Simulation summary

We ran r²SCAN on monoclinic LaAuO3 (lanthanum gold oxide) (#11) (calculated at 300 K) and found that its κ_lat (a axis) is 8.0 W m⁻¹ K⁻¹, its κ_lat (b axis) is 14 W m⁻¹ K⁻¹ and its lattice thermal conductivity along the c axis is 10 W m⁻¹ K⁻¹.

When Ca2InAl (Fm-3m) is calculated with r²SCAN, the free-carrier plasma frequency is 5.92 eV, the vF,rms is 9.20 ×10⁵ m/s and the ρ·λ is 13.4 ×10⁻¹⁶ Ω m².

When interstitial H in zinc-blende GaP (F-43m) is calculated with HSE, the (+1/-1) defect level above the top of the valence band is 1.29 eV and the (+1/-1) defect level below the bottom of the conduction band is 0.95 eV.

When RbSrSnSe3 (Cmcm) is calculated with r2SCAN+rVV10, the electronic density of states N(EF) with SO coupling is 0.08 per eV per atom.

When CaNb2O6 (C2/m) (+1% biaxial strain in the (001) plane) is calculated with LDA, the average volume per atom is 13.6 Å^3/atom. When unstrained CaNb2O6 (Pbcn) is measured, the volume is 12.41 Å³/atom (diffraction).

We ran r2SCAN+rVV10 with HSE06 band edges on a Te self-interstitial in orthorhombic scandium sesquitelluride (#70) (at the chemical potential limit most favorable to the defect) (remark: further charges may be stable) and found that its defect formation enthalpy with the Fermi energy at midgap is 1.89 eV.

When cubic CsCdCl3 (Pm-3m) (+1.5% biaxial strain in the (001) plane) is calculated with SevenNet-0+D3(BJ) (machine-learned potential), the lowest optical-branch frequency at the BZ center (negative for an imaginary mode) is 41.77 cm^-1.

When tetragonal Ge2Si2OS7 (#88) is calculated with HSE, the computed bandgap is 3.72 eV.

When the (001) surface of Zr2CoGe (P21/m) (13.7 Å film) is calculated with vdW-DF-cx, the E_vac − EF is 2.56 eV.

When TiMnIrSn (F-43m) is calculated with r²SCAN, the shortest Mn–Sn bond length is 2.74 Å and the shortest Ti–Ir bond length is 2.74 Å.

When MgFeP (P4/nmm) is calculated with r2SCAN + SOC, the magnetic anisotropy constant K is -0.41 MJ/m³ and the E_MCA is -0.11 meV per magnetic atom.

We ran r²SCAN on trigonal PtCuAsO6 (#163) and found that its logarithmic volume derivative of the magnetic moment is 0.05 and its incompressibility K is 153 GPa.